- ordered GeS<sub>0.5</sub>Se<sub>0.5</sub> (P2<sub>1</sub>/m, #11): rVV10 mean atomic volume 23.6 A^3/atom
- lautite (CuAsS) (Pnma, #62): HSE06 theoretical min. direct gap 0.95 eV
- rocksalt CaSe (Fm-3m, #225): HSE06@PBE theoretical smallest direct gap 4.118 eV; vs measured: smallest direct gap 4.9 eV (NaCl type, single crystal, 2 K, direct gap at X point)
- K4ZnP2 (R-3m): GGA-PBEsol second-order elastic constant C<sub>33</sub> 45.58 GPa, second-order elastic constant C<sub>44</sub> 5.19 GPa, Voigt-Reuss-Hill Poisson ratio ν<sub>VRH</sub> 0.291, polycrystalline longitudinal elastic wave velocity v<sub>l</sub> 3.874 km/s, S-wave velocity of the polycrystalline material 2.103 km/s, θ<sub>D</sub> from elastic constants 217.1 K
- GaCr<sub>3</sub>S<sub>6</sub> (R3, #146): r²SCAN E<sub>f</sub> -0.93 eV/atom
- ordered Sn<sub>0.5</sub>Si<sub>0.5</sub>O<sub>2</sub> (I-4, #82): GGA-PBEsol second-order elastic constant C<sub>33</sub> 34.63 GPa, second-order elastic constant C<sub>44</sub> 11.78 GPa, Voigt-Reuss-Hill Poisson ratio ν<sub>VRH</sub> 0.233, polycrystalline longitudinal elastic wave velocity v<sub>l</sub> 3.331 km/s, S-wave velocity of the polycrystalline material 1.966 km/s, θ<sub>D</sub> from elastic constants 248.7 K
- C (Fmmm), neutral C vacancy, 24-atom cell: HSEsol (remark: doubtful: the moment doesn't fit the electron count, so bands are partly filled on this k-mesh) theoretical electronic gap between occupied and empty levels 0.000 eV, net μ<sub>spin</sub> per cell 0.667 μB, highest spin moment of any atom 0.276 μB
- HfVMn<sub>2</sub> (Fm-3m, #225): GGA-PBEsol (remark: the magnetic order is undecided) maximum atomic magnetic moment μ<sub>max</sub> 0.50 μB, μ<sub>0M</sub> 0.11 T, unsigned degree of spin polarisation at E<sub>F</sub> 24 %
- rocksalt TaC, -1.6% (001) biaxial strain: GGA-PBEsol frequency of the lowest Γ-point optical mode (negative values denote imaginary frequencies) 533.5 cm^-1, phonon resistivity ρ<sub>ph</sub> perpendicular to c at T = 300 K 12.12 uOhm cm, phonon-limited resistivity along the c axis at 300 K 16.56 uOhm cm, λ<sub>ep</sub> 0.728, electron mean free path at 300 K 5.294 nm; vs measured: unstrained TaC (NaCl type, Fm-3m): resistivity 30 μΩ cm; unstrained TaC (fcc, Fm-3m): resistivity 30 μΩ cm (293 K); unstrained TaC (rock salt, Fm-3m): electron–phonon coupling constant 0.65 (powder, by McMillan's formula, specific heat and Tc with McMillan formula)
- NdNi2As2 (P4/nmm, tetragonal): a learned potential, at 300 K with vibrations, on a structure that the potential relaxed and DFT didn't volume at 300 K from a machine-learned potential including vibrational effects 16.43 A^3/atom; vs measured: volume 16.15 Å³/atom (diffraction)
- ordered Mg<sub>0.5</sub>Zn<sub>0.5</sub>O (R-3m, #166), N dopant on an O site (N<sub>O</sub>) (next to 3 Mg and 3 Zn), 1 out of 16: GGA-PBE highest spin moment of any atom 0.345 μB
- MgCuBi (F-43m, #216), lattice fixed to that of MgCuSn: PW91 density of states N(E) averaged over approximately E<sub>F</sub> ± 0.2 eV 0.172 states/eV per atom, mean carrier speed at the Fermi energy 8.008 10⁵ m/s
- L12 LiAu<sub>3</sub>, (111) surface, slab thickness = 9.2 Å: revPBE (remark: doubtful: it includes the strain energy of another functional's geometry) surface energy per unit area 0.51 J m⁻²
- KGeH<sub>3</sub> (Cm, #8): at 0 K, r2SCAN+rVV10 maximum r<sub>ij</sub>^S 4.82 pm/V, clamped Pockels figure of merit n³r maximised over direction 28.8 pm/V, maximum clamped EO figure of merit n³r/ε<sub>r</sub> (ε<sub>r</sub> in the field direction) 5.50 pm/V
- Li<sub>2</sub>Cu<sub>5</sub>S<sub>5</sub> (P3m1, #156), spin-restricted: r²SCAN ρ<sub>calc</sub> 4.29 g/cc, energy of cohesion 3.66 eV/atom, density of states at the Fermi energy 0.674 per eV per atom
- ZrWN (P3m1, #156), lattice fixed to that of ZrWC: LDA (VWN) density of states N(E) averaged over approximately E<sub>F</sub> ± 0.2 eV 0.386 states/eV per atom, mean carrier speed at the Fermi energy 5.817 10⁵ m/s
- Ca<sub>2</sub>TiSnO<sub>6</sub> (P2<sub>1</sub>/c, #14), neutral O vacancy (V<sub>O</sub>), oxygen chemical potential at its upper limit: r²SCAN formation energy E<sub>f</sub> 4.65 eV
- BiInO3 (Pnma): r²SCAN theoretical min. direct gap 3.11 eV
- KMgBr<sub>2</sub>Cl (Cmcm, #63): r2SCAN+rVV10 ρ<sub>calc</sub> 3.30 g/cc, energy relative to competing phases 13 meV per atom, energy of cohesion 3.38 eV/atom
- fluorite CeO<sub>2</sub>, +2.25% (001) biaxial strain: GGA-PBEsol frequency of the lowest Γ-point optical mode (negative values denote imaginary frequencies) 252.0 cm^-1
- tiemannite (HgSe), at p = 4 GPa: GGA-PBEsol bulk modulus K 71 GPa; vs measured: HgSe (zinc blende, F-43m): bulk modulus 51.6 GPa (high-pressure elastic constant measurement)
- 1T-PdTe<sub>2</sub>: optB88-vdW density of states N(E) averaged over approximately E<sub>F</sub> ± 0.2 eV 0.512 states/eV per atom, mean carrier speed at the Fermi energy 6.313 10⁵ m/s
- crystal of GaSe grown at anion share 0.6 and a temperature of 900 °C, with cadmium doping of 10^18 per cm³: VASP (PBEsol with hybrid band edges) log10 of the free hole concentration p in cm⁻³ 15.74, acceptor energy level 0.177 eV, log₁₀ solid solubility (cm⁻³) 18.65, supersaturation (μ − μ<sub>sat</sub>) -0.271 eV
- Ba<sub>2</sub>PrTaO<sub>6</sub> (C2/m, #12): GGA-PBEsol PBEsol E<sub>g</sub> of the non-f bands at the Hubbard-I valence 3.4 eV